compound & symmetry & system & functional & remark & result & observed \\
\hline
monoclinic CuNiI4 & C2, no. 5 & - & r2SCAN+U+rVV10 & - & Cu 3d projected DOS at the Fermi level (states/eV per Cu atom) 0.62; Ni 3d projected DOS at the Fermi level (states/eV per Ni atom) 0.16; I 5p projected DOS at the Fermi level (states/eV per I atom) 0.91 & - \\
15R-SiC & R3m & +0.8% uniaxial strain along [1-100] & PET-OMAD-S (machine-learned potential) & - & atomic volume 10.4 Å3/atom & unstrained SiC (P3m1): volume = 10.35 Å³/atom (diffraction) \\
C12H18N4 & P21/c & - & r2SCAN + spin-orbit coupling & - & hole-band spin splitting 0.00 meV; spin-splitting parameter α of the valence band 0.00 eV Å; conduction-band spin splitting Δ_c 0.00 meV; spin-splitting parameter α of the conduction band 0.00 eV Å & - \\
cubic Cu3MoS4 & P-43m, no. 215 & absolute temperature 300 K & r2SCAN meta-GGA & - & 3rd-order/2nd-order force ratio in percent for thermal displacements with classical statistics 21; percentage contribution of four-phonon processes to the scattering of heat-carrying phonons 12; off-diagonal contribution to lattice thermal conductivity in percent 3 & - \\
monoclinic La4BiSbSe2 & P2/m, no. 10 & - & SevenNet-l3i5 (machine-learned potential) & - & formation enthalpy -1.61 eV/atom & - \\
cubic PtAlSi & F-43m, no. 216 & - & DFT (PBEsol) & - & min. optical phonon freq. at Γ (imag. as negative) 245.6 1/cm & - \\
monoclinic hafnium dioxide & - & N-for-O substitution next to a N-for-O substitution & HSE06 hybrid DFT & shallow levels aren't counted & lower limit of the stable charge-state range -2 e & - \\
orthorhombic RbTlHg2Se4 & I222, no. 23 & - & r2SCAN+rVV10 & - & DOS effective mass m_d* of the conduction band 0.34 m0; effective density of states in the conduction band at 300 K 4.9e+18 per cm³; energy distance from the lowest conduction band to the next 1.59 eV; valence-band hole effective mass 2.2 m0; m_h* (DOS) 4.3 m0; effective DOS N_v (T = 300 K) 2.2e+20 per cm³ & - \\
orthorhombic RuSbAs & Pmn21, no. 31 & (011) face, top layer half a plane of Sb, then As, from the bulk band edges & r2SCAN meta-GGA & - & surface EA 4.94 eV & - \\
Ag3SbO4 & P-43n & +1% uniaxial strain along [110] & PET-OMat-S (machine-learned potential) & - & atomic volume 16.0 Å3/atom & - \\
hexagonal HoCd2 & P6/mmm, no. 191 & - & r2SCAN meta-GGA & - & ε_1 at 633 nm -7.7; ε_2 at 633 nm 12 & - \\
monoclinic Cs3VO3Se & P21/m, no. 11 & - & r2SCAN+rVV10 & - & number of 5p electrons per cesium atom in filled states 5.9; band center ε_5p − E_VBM of occupied Cs states -7.51 eV; number of 3d electrons per vanadium atom in filled states 3.1; band center ε_3d − E_VBM of occupied V states -3.10 eV; number of 2p electrons per oxygen atom in filled states 4.9; band center ε_2p − E_VBM of occupied O states -2.39 eV & - \\
SrAgAl2 & Cmcm & - & r2SCAN meta-GGA & - & R at λ = 450 nm 51 %; R at λ = 550 nm 51 %; R at λ = 633 nm 47 %; R at λ = 650 nm 47 % & - \\
Ru4Al3Si & Pmmm & - & HSE06 hybrid DFT & without LO-TO splitting & highest optical phonon frequency at Γ 367 1/cm & - \\
monoclinic C6H10S6 & C2, no. 5 & external pressure of 6 GPa & HSE06+D3(BJ) & - & calculated smallest direct gap 2.326 eV; hole effective mass m_h* harmonically averaged over directions 1.887 m0 & - \\
Ba2Al6O11 & Pnnm & - & r2SCAN meta-GGA & - & second-order elastic constant C11 225 GPa; second-order elastic constant C12 77.5 GPa; second-order elastic constant C13 79.9 GPa; second-order elastic constant C22 208 GPa; second-order elastic constant C23 66.8 GPa; second-order elastic constant C33 262 GPa & - \\
C6H14N4O4Te2 & P-1 & - & rVV10 & - & formation enthalpy -0.36 eV/atom & - \\
rhombohedral Cs8AuBr3 & R-3m, no. 166 & - & r2SCAN+rVV10 & - & principal component of the electric field gradient at the bromine site 0.50 ×10²¹ V/m²; EFG asymmetry (Br) 0.79; Br quadrupolar coupling constant C_Q (absolute value) 3.73 MHz; frequency of the uppermost Br NQR line 2.05 MHz & - \\
tetragonal MgHgZn2S4 & I-42m, no. 121 & - & AK13 & - & hole effective mass m_h* harmonically averaged over directions 0.679 m0 & - \\
tetragonal YPt5Al2 & I4/mmm, no. 139 & - & PBEsol + spin-orbit coupling & - & plasma frequency ω_p 3.8 eV; rms electron speed at E_F 0.65 ×10⁶ m/s; logarithmic average phonon frequency ω_log 12 meV; α²F(ω)/ω-weighted RMS phonon energy 17 meV; λ⟨ω²⟩ 46 meV²; energy below which phonons contribute 50% of the EPC constant λ 12 meV & - \\
Mg3Ti3In2 & Pm & - & r2SCAN meta-GGA & - & ρλ along the worst axis 64.9 ×10⁻¹⁶ Ω m² & - \\
Sc4CoAg3 & P4/mmm & - & r2SCAN meta-GGA & - & shear modulus G 37.4 GPa; modulus of elasticity 98.6 GPa; Poisson's ratio (μ) 0.32; mass per unit volume 6.19 g/cc; bulk modulus −V(∂P/∂V) 90.9 GPa; A^U 0.66 & - \\
hexagonal ZrNiAs & P63/mmc, no. 194 & - & r2SCAN meta-GGA & - & R at λ = 450 nm 44 %; R at λ = 550 nm 49 %; R at λ = 633 nm 51 %; R at λ = 650 nm 50 % & - \\
tetragonal Zr4NbIn3 & I4/mcm, no. 140 & - & r2SCAN meta-GGA & - & average net Bader charge per Zr atom 1.02 e; average net Bader charge per Nb atom 0.17 e; average net Bader charge per In atom -1.41 e & - \\
trigonal Ba2YMn2F11 & P32, no. 145 & - & r2SCAN+U & - & number of 2p electrons per fluorine atom in filled states 5.7; band center ε_2p − E_VBM of occupied F states -4.22 eV & - \\
orthorhombic GaAlS3 & Cmc21, no. 36 & two-dimensional (2D) nanosheet, 2L & HSEsol & - & calculated smallest direct gap 3.883 eV; hole effective mass m_h* harmonically averaged over directions 1.681 m0 & - \\
monoclinic Y2Mo4O15 & P21/c, no. 14 & N-for-O substitution, 4e site at (0.26, 0.64, 0.38), most favorable growth conditions for the defect & r2SCAN with HSE06 band edges & further charges may be stable & formation energy in the +2 charge state with the Fermi level at the valence band maximum 0.12 eV; formation energy in the +1 charge state with the Fermi level at the valence band maximum 2.27 eV; formation energy in the 0 charge state with the Fermi level at the valence band maximum 4.28 eV; formation energy in the -1 charge state with the Fermi level at the valence band maximum 6.76 eV & - \\
orthorhombic LaRhZn2 & Pmmn, no. 59 & - & r2SCAN meta-GGA & - & ρλ along the worst axis 33.0 ×10⁻¹⁶ Ω m² & - \\
rhombohedral Ba2PtCuZn6 & R-3m, no. 166 & - & r2SCAN meta-GGA & - & second-order elastic constant C11 98.8 GPa; second-order elastic constant C12 54.4 GPa; second-order elastic constant C13 44.4 GPa; second-order elastic constant C33 82.4 GPa; second-order elastic constant C44 28.5 GPa; second-order elastic constant C14 -20.6 GPa & - \\
Bi2OS2 & P4/nmm & S vacancy, site 2c at 0.25 0.25 0.81 & HSE06 hybrid DFT & further charges may be stable & (+/2+) thermodynamic transition level above the valence band edge 1.28 eV; (+/2+) thermodynamic transition level below the conduction band edge 0.00 eV; (0/+) thermodynamic transition level above the valence band edge 1.28 eV; (0/+) thermodynamic transition level below the conduction band edge 0.00 eV & - \\
2H-tungsten disulphide & - & vacant W site next to the H interstitial & HSE06 hybrid DFT & v_W(-3) may not be converged & E_bind (n-type limit, E_F = E_c, positive means attraction) 1.99 eV & - \\
monoclinic AgIn5Te8 & C2, no. 5 & - & HSE06 hybrid DFT & - & calculated band gap 0.90 eV & AgIn5Te8 (alloy, I-42m): band gap = 0.99 eV (UV-vis absorption) \\